Simulation summary

At the PET-OMAD-S (machine-learned potential) level, BaS₃ (P4̄2₁m) shows a lowest optical phonon at the zone centre (negative if imaginary) of 74.01 cm⁻¹, a mean linear thermal expansion coefficient at 300 K of 21.85 10⁻⁶/K, a mean Grüneisen parameter at 300 K of 1.642, a heat capacity at constant pressure at 300 K of 94.32 J/(mol K) and an entropy at 298.15 K of 136.16 J/(mol K).
According to PET-OMAD-S (machine-learned potential), cubic BaF₂ (Fm3̄m) has a lowest optical phonon at the zone centre (negative if imaginary) of 174.5 cm⁻¹, a mean linear thermal expansion coefficient at 300 K of 20.80 10⁻⁶/K, a mean Grüneisen parameter at 300 K of 1.918, a heat capacity at constant pressure at 300 K of 72.60 J/(mol K) and an entropy at 298.15 K of 98.97 J/(mol K). When it is measured, the Grüneisen parameter is 1.57 (high-temperature value, thermal expansion), the heat capacity is 71.19 J/(mol K) (298.15 K, evaluated compilation) and the standard entropy is 23.03 cal/(mol K) (298 K).